Simulation summary

At the r²SCAN+rVV10 level, monoclinic C<sub>8</sub>H<sub>10</sub>BrN<sub>3</sub>O<sub>2</sub> [Cc] shows a B/G of 2.66, a longitudinal elastic wave velocity (v<sub>l</sub>) of 3.97 km s⁻¹, a v<sub>t</sub> of 1.99 km s⁻¹, a mean sound speed of 2.23 km s⁻¹, a Debye temperature T<sub>D</sub> of 313 K and a minimal lattice thermal conductivity (k<sub>min</sub>) of 0.98 W/(m K).

At the r²SCAN+rVV10 level, hexagonal TaV<sub>3</sub>Se<sub>8</sub> [P-6m2] (remark: metallic, and in good metals electrons carry most of the heat) shows a B/G of 1.70, a longitudinal elastic wave velocity (v<sub>l</sub>) of 3.49 km s⁻¹, a v<sub>t</sub> of 2.01 km s⁻¹, a mean sound speed of 2.23 km s⁻¹, a Debye temperature T<sub>D</sub> of 241 K and a minimal lattice thermal conductivity (k<sub>min</sub>) of 0.55 W/(m K).

According to DFT-r2SCAN, LiAsF6·H2O [Imma] has a B/G of 1.44, a longitudinal elastic wave velocity (v<sub>l</sub>) of 4.02 km s⁻¹, a v<sub>t</sub> of 2.41 km s⁻¹, a mean sound speed of 2.67 km s⁻¹, a Debye temperature T<sub>D</sub> of 359 K and a minimal lattice thermal conductivity (k<sub>min</sub>) of 1.0 W/(m K).

According to r²SCAN+rVV10, tetragonal silver indium selenide has a B/G of 4.40, a longitudinal elastic wave velocity (v<sub>l</sub>) of 3.50 km s⁻¹, a v<sub>t</sub> of 1.46 km s⁻¹, a mean sound speed of 1.65 km s⁻¹, a Debye temperature T<sub>D</sub> of 163 K and a minimal lattice thermal conductivity (k<sub>min</sub>) of 0.39 W/(m K). When it is measured, the longitudinal speed of sound is 3.3 km/s (by ultrasonic resonance interference, on a polycrystal), the transverse speed of sound is 1.515 km/s (tetragonal chalcopyrite, ceramic, ultrasonic resonance interference), the mean speed of sound is 1.707 km/s (polycrystal) and the Debye temperature is 138 K (chalcopyrite, single crystal).

According to r²SCAN+rVV10, orthorhombic InSn<sub>2</sub>Se<sub>3</sub> [Immm] (remark: metallic, and in good metals electrons carry most of the heat) has a B/G of 2.32, a longitudinal elastic wave velocity (v<sub>l</sub>) of 3.79 km s⁻¹, a v<sub>t</sub> of 1.98 km s⁻¹, a mean sound speed of 2.21 km s⁻¹, a Debye temperature T<sub>D</sub> of 222 K and a minimal lattice thermal conductivity (k<sub>min</sub>) of 0.49 W/(m K).

According to r²SCAN+rVV10, Zn4TeSe3 [P-43m] has a B/G of 2.23, a longitudinal elastic wave velocity (v<sub>l</sub>) of 4.30 km s⁻¹, a v<sub>t</sub> of 2.28 km s⁻¹, a mean sound speed of 2.54 km s⁻¹, a Debye temperature T<sub>D</sub> of 263 K and a minimal lattice thermal conductivity (k<sub>min</sub>) of 0.59 W/(m K).

At the DFT-r2SCAN level, cubic Sr<sub>2</sub>YAsO<sub>6</sub> [Fm-3m] shows a B/G of 1.88, a longitudinal elastic wave velocity (v<sub>l</sub>) of 6.99 km s⁻¹, a v<sub>t</sub> of 3.90 km s⁻¹, a mean sound speed of 4.34 km s⁻¹, a Debye temperature T<sub>D</sub> of 550 K and a minimal lattice thermal conductivity (k<sub>min</sub>) of 1.5 W/(m K).

According to DFT-r2SCAN, hexagonal Pr<sub>5</sub>Sn<sub>3</sub> [P6<sub>3</sub>/mcm] (remark: metallic, and in good metals electrons carry most of the heat) has a B/G of 1.63, a longitudinal elastic wave velocity (v<sub>l</sub>) of 3.81 km s⁻¹, a v<sub>t</sub> of 2.21 km s⁻¹, a mean sound speed of 2.46 km s⁻¹, a Debye temperature T<sub>D</sub> of 228 K and a minimal lattice thermal conductivity (k<sub>min</sub>) of 0.45 W/(m K).

At the r²SCAN+rVV10 level, rhombohedral Y<sub>8</sub>ZnTe<sub>4</sub>Se<sub>3</sub> [R-3m] (remark: metallic, and in good metals electrons carry most of the heat) shows a B/G of 1.77, a longitudinal elastic wave velocity (v<sub>l</sub>) of 4.50 km s⁻¹, a v<sub>t</sub> of 2.55 km s⁻¹, a mean sound speed of 2.84 km s⁻¹, a Debye temperature T<sub>D</sub> of 283 K and a minimal lattice thermal conductivity (k<sub>min</sub>) of 0.60 W/(m K).

According to DFT-r2SCAN, trigonal Ti<sub>4</sub>FeAl<sub>2</sub>O [P-3m1] (remark: metallic, and in good metals electrons carry most of the heat) has a B/G of 2.30, a longitudinal elastic wave velocity (v<sub>l</sub>) of 6.76 km s⁻¹, a v<sub>t</sub> of 3.55 km s⁻¹, a mean sound speed of 3.97 km s⁻¹, a Debye temperature T<sub>D</sub> of 489 K and a minimal lattice thermal conductivity (k<sub>min</sub>) of 1.3 W/(m K).

At the DFT-r2SCAN level, orthorhombic strontium selenite [Pnma] shows a B/G of 1.94, a longitudinal elastic wave velocity (v<sub>l</sub>) of 4.51 km s⁻¹, a v<sub>t</sub> of 2.49 km s⁻¹, a mean sound speed of 2.78 km s⁻¹, a Debye temperature T<sub>D</sub> of 333 K and a minimal lattice thermal conductivity (k<sub>min</sub>) of 0.86 W/(m K).

According to DFT-r2SCAN, trigonal RbNaHfF<sub>6</sub> [P-31c] has a B/G of 2.36, a longitudinal elastic wave velocity (v<sub>l</sub>) of 2.98 km s⁻¹, a v<sub>t</sub> of 1.55 km s⁻¹, a mean sound speed of 1.74 km s⁻¹, a Debye temperature T<sub>D</sub> of 194 K and a minimal lattice thermal conductivity (k<sub>min</sub>) of 0.48 W/(m K).

According to DFT-r2SCAN, Y2Rh3CuGe4 [P-4m2] (remark: metallic, and in good metals electrons carry most of the heat) has a B/G of 4.55, a longitudinal elastic wave velocity (v<sub>l</sub>) of 4.74 km s⁻¹, a v<sub>t</sub> of 1.95 km s⁻¹, a mean sound speed of 2.21 km s⁻¹, a Debye temperature T<sub>D</sub> of 254 K and a minimal lattice thermal conductivity (k<sub>min</sub>) of 0.71 W/(m K).

According to DFT-r2SCAN, CoC6N6H3 [P-31m] has a B/G of 2.05, a longitudinal elastic wave velocity (v<sub>l</sub>) of 7.03 km s⁻¹, a v<sub>t</sub> of 3.82 km s⁻¹, a mean sound speed of 4.26 km s⁻¹, a Debye temperature T<sub>D</sub> of 548 K and a minimal lattice thermal conductivity (k<sub>min</sub>) of 1.5 W/(m K).

According to DFT-r2SCAN, TiPd6Bi [P4/mmm] (remark: metallic, and in good metals electrons carry most of the heat) has a B/G of 2.85, a longitudinal elastic wave velocity (v<sub>l</sub>) of 4.50 km s⁻¹, a v<sub>t</sub> of 2.20 km s⁻¹, a mean sound speed of 2.47 km s⁻¹, a Debye temperature T<sub>D</sub> of 292 K and a minimal lattice thermal conductivity (k<sub>min</sub>) of 0.78 W/(m K).

According to DFT-r2SCAN, rhombohedral Rb<sub>3</sub>H<sub>6</sub>TeO<sub>6</sub>Cl<sub>3</sub> [R-3c] has a B/G of 2.35, a longitudinal elastic wave velocity (v<sub>l</sub>) of 3.11 km s⁻¹, a v<sub>t</sub> of 1.62 km s⁻¹, a mean sound speed of 1.81 km s⁻¹, a Debye temperature T<sub>D</sub> of 210 K and a minimal lattice thermal conductivity (k<sub>min</sub>) of 0.53 W/(m K).